Calculated properties

We ran SCAN on IrSF (#156) (at 4 gigapascals) and found that its calculated smallest direct gap is 2.355 eV.

We ran r2SCAN on CsO2Cl (Cmcm) (-3% biaxial strain in the (100) plane) and found that its calculated smallest direct gap is 3.086 eV.

When orthorhombic calcium titanium oxide is calculated with HSE06, the calculated smallest direct gap is 3.892 eV. When CaTiO3 (Pnma) is measured, the smallest direct gap is 3.5 eV (orthorhombic perovskite, Gamma-Gamma, approximate).

When Pb<sub>4</sub>HgSSe<sub>4</sub> (#160) is calculated with TASK, the calculated smallest direct gap is 1.291 eV.

When SnBr2 (C2/m) (-0.75% uniaxial strain along [100]) is calculated with DD-PBE0+SOC, the calculated smallest direct gap is 2.904 eV. When unstrained SnBr2 (Pnma) is measured, the band gap is 3.4 eV (powder, 300 K, diffuse reflectance).

When Cd<sub>5</sub>SeTe<sub>4</sub> (#119) is calculated with HSE06, the calculated smallest direct gap is 1.389 eV. In the lab, Cd5SeTe4 (alloy, F-43m) shows a band gap of 1.43 eV (photoluminescence).

We ran WC on PbGa<sub>2</sub>Se<sub>2</sub>Te<sub>2</sub> (#66) and found that its calculated smallest direct gap is 1.155 eV.

We ran HISS on the (100) surface of BaH2TeO2F4 (Pmn21) (16.4 Å film) and found that its calculated smallest direct gap is 7.126 eV. Experiment gives bulk BaH2TeO2F4 (Pmn21) an optical gap of 5.9 eV.

We ran HSE06 on cubic spinel cadmium indium oxide (ε_[001] = -0.5%, uniaxial) and found that its calculated smallest direct gap is 2.624 eV, its strain energy is 0.105 meV per atom and its σ<sub>uniaxial</sub> (tensile > 0) is -0.472 GPa.

We ran evGW0@r²SCAN on zinc-blende BeSe (F-43m) and found that its calculated smallest direct gap is 6.118 eV. Experimentally, it has a smallest direct gap of 5.5 eV (zincblende, direct gap at zone centre).

When the (001) facet of lithia (#136) (d<sub>slab</sub> = 18.4 Å) is calculated with HISS, the calculated smallest direct gap is 5.161 eV.

We ran r2SCAN on KSrRhF<sub>6</sub> (#149) (biaxially strained by +1.5% in the (11-20) plane, cell otherwise fixed) and found that its calculated smallest direct gap is 2.603 eV.

When NaLiSe (#67) is calculated with WC, the calculated smallest direct gap is 1.872 eV.

When WMo<sub>2</sub>Se<sub>6</sub> (#187) ((0001) in-plane biaxial strain of -1.5%) is calculated with HSE06+D3, the calculated smallest direct gap is 2.029 eV, the strain energy is 7.290 meV per atom and the mean in-plane stress σ<sub>∥</sub> (positive = tensile) is -3.737 GPa.

When Ag<sub>15</sub>P<sub>4</sub>S<sub>16</sub>Cl<sub>3</sub> (#220) ((110) in-plane biaxial strain of -1.5%) is calculated with HSE06, the calculated smallest direct gap is 2.573 eV, the strain energy is 1.639 meV per atom and the mean in-plane stress σ<sub>∥</sub> (positive = tensile) is -0.778 GPa.

We ran HISS on In2Ga2STe3 (P3m1) (-3% biaxial strain in the (0001) plane) and found that its calculated smallest direct gap is 1.733 eV.

We ran PBE0 on In<sub>2</sub>S<sub>2</sub>Te (#109) and found that its calculated smallest direct gap is 3.171 eV.

We ran r²SCANh on Al<sub>6</sub>As<sub>5</sub>Sb (#115) (at 3 gigapascals) and found that its calculated smallest direct gap is 1.819 eV.

When Zn<sub>2</sub>CdSnO<sub>4</sub> (#44) is calculated with LDA, the calculated smallest direct gap is 1.064 eV.

When SrZnO2 (R-3m) (+2% biaxial strain in the (10-10) plane, other dimensions held) is calculated with HSE06, the calculated smallest direct gap is 4.263 eV, the directionally averaged hole effective mass (harmonic mean) is 1.424 m_0, the strain energy is 7.891 meV per atom and the mean in-plane stress σ<sub>∥</sub> (positive = tensile) is 3.395 GPa. Measurements on SrZnO2 (Pnma) find a band gap of 3.95 eV (nanostructure, optical absorption edge).

When Ag2Al2Se3Te (C2) (-1% biaxial strain in the (001) plane) is calculated with PBEsol, the calculated smallest direct gap is 1.057 eV.

When Cd<sub>2</sub>TaN<sub>3</sub> (#12) is calculated with HSE06, the calculated smallest direct gap is 2.226 eV.

We ran HISS on the (11-20) facet of V<sub>2</sub>Ru<sub>3</sub>Ge<sub>2</sub> (#160) (d<sub>slab</sub> = 8.3 Å) (remark: doubtful) and found that its calculated smallest direct gap is 0.322 eV.

We ran HSE06+D3(BJ) on C2N2Se3 (Pnma) (at 1 GPa) and found that its calculated smallest direct gap is 2.905 eV.

We ran PBEsol on MgGa2O4 (R3m) and found that its calculated smallest direct gap is 2.527 eV.

We ran r²SCAN+D3(BJ) on Sn<sub>2</sub>HfS<sub>3</sub>Se<sub>3</sub> (#156) and found that its calculated smallest direct gap is 1.567 eV.

When ScAgTe<sub>2</sub> (#164) is calculated with HISS+SOC, the calculated smallest direct gap is 1.785 eV.

We ran PBEsol+D3(BJ) on dilithium peroxide (#136) ((001) in-plane biaxial strain of -2%) (remark: doubtful: it relaxed to a cell whose proportions differ from the given one's by over 8%) and found that its calculated smallest direct gap is 3.209 eV. In experiments on unstrained LiO (P63/mmc), the optical gap is 3.0 eV (powder, 295 K, UV/Vis diffuse reflectance).

We ran HSE06 on Cs<sub>2</sub>GeClBr<sub>3</sub> (#71) and found that its calculated smallest direct gap is 1.953 eV and its directionally averaged hole effective mass (harmonic mean) is 0.220 m_0.

When Cu<sub>3</sub>BrI<sub>2</sub> (#44) is calculated with HSE06, the calculated smallest direct gap is 2.546 eV.

When Ag2CdGeS2Se2 (Fmm2) is calculated with HISS+SOC, the calculated smallest direct gap is 1.538 eV.

When Mg2CdSe2Te (Cmc21) (-1% uniaxial strain along [100]) is calculated with TASK, the calculated smallest direct gap is 3.682 eV.